Computed values

## orthorhombic AgAuBa4O6 (space group Cmcm), at 15 GPa
DFT-r2SCAN results
cell volume per atom: 15.9 A^3/atom
lab value: AgAuBa4O6 (Cmcm) at ambient pressure: volume 18.22 Å³/atom (diffraction)

## βII-lithium manganese orthosilicate, substitutional bismuth on the manganese site, 1 in 4
mTASK results
cell spin magnetic moment: 16.01 μB
highest spin moment of any atom: 4.633 μB

## rhombohedral tetraboron carbide (space group R-3m)
DFT-r2SCAN results
average B vibrational frequency ω_av: 739 cm-1
average C vibrational frequency ω_av: 786 cm-1

## Ti4CuAu3 (space group P4mm), (111) surface
DFT-PBEsol results
surface formation energy: 1.87 J/m²

## MgGaRhO4 (space group P4122)
DFT-r2SCAN results
K/μ: 2.41
v_l: 7.26 km s⁻¹
transverse acoustic velocity: 3.75 km s⁻¹
average speed of sound: 4.20 km s⁻¹
characteristic Debye temperature Θ: 572 K
minimal lattice thermal conductivity (k_min): 1.7 W/m-K

## orthorhombic HPPd2Pu (space group Cmcm)
DFT-r2SCAN results
D(E_F) with spin-orbit interaction: 0.56 per eV per atom

## C2H10Ga2Ge4N2O12 (space group P-1)
r²SCAN+rVV10 results
single-crystal elastic constant C45: -1.8 GPa
single-crystal elastic constant C46: -10.1 GPa
single-crystal elastic constant C56: 0.3 GPa

## monoclinic Ge2PdTa2 (space group C2/m), on the lattice of NiTa2Ge2
DFT-r2SCAN results
density of states N(E) averaged over approximately E_F ± 0.2 eV: 0.244 states/eV per atom

## CrPtB (space group Cmcm)
r²SCAN+SOC results
magnetocrystalline anisotropy coefficient: 6.23 MJ/m³
magnetocrystalline anisotropy (MCA): 1.3 meV per magnetic atom

## ilmenite-type LiNbO3 (space group R-3)
DFT-r2SCAN results
magnitude of e²qQ/h at the Nb site: 62.5 MHz
position of the highest-frequency peak in the niobium NQR spectrum: 10.4 MHz
zz component of the O electric-field-gradient tensor in its principal axis system: 1.74 ×10²¹ V/m²
quadrupole asymmetry parameter for oxygen: 0.76
magnitude of e²qQ/h at the O site: 1.08 MHz
position of the highest-frequency peak in the oxygen NQR spectrum: 0.297 MHz
lab value: LiNbO3 (R3c): quadrupole coupling 22.02 MHz (for Nb, for ⁹³Nb)

## monoclinic O6P2Rb2Sr (space group C2/m)
DFT-r2SCAN results
average Rb Bader charge: 0.87 e
average Sr Bader charge: 1.69 e
average P Bader charge: 3.03 e
average O Bader charge: -1.58 e

## rhombohedral Co4GaGe3 (space group R3)
DFT-r2SCAN results
density: 8.87 g/cc
energy above the convex hull of competing phases: 39 meV per atom
atomisation energy per atom: 4.26 eV/atom
density of states at the Fermi level: 0.19 per eV per atom